Simulation summary

crystal & space group & case & functional & remark & highest Γ-point phonon frequency [1/cm] & expt. \\
\hline
alpha-quartz SiO2 & #154 & at a pressure of 12 GPa & r2SCAN meta-GGA & without LO-TO splitting & 1155 & SiO2 (P3221) at ambient pressure: highest zone-centre phonon 1157 cm⁻¹ (1.5 K, infrared reflectivity fit) \\
Mg7Al22O40 & #8 & - & r2SCAN meta-GGA & without LO-TO splitting & 913 & - \\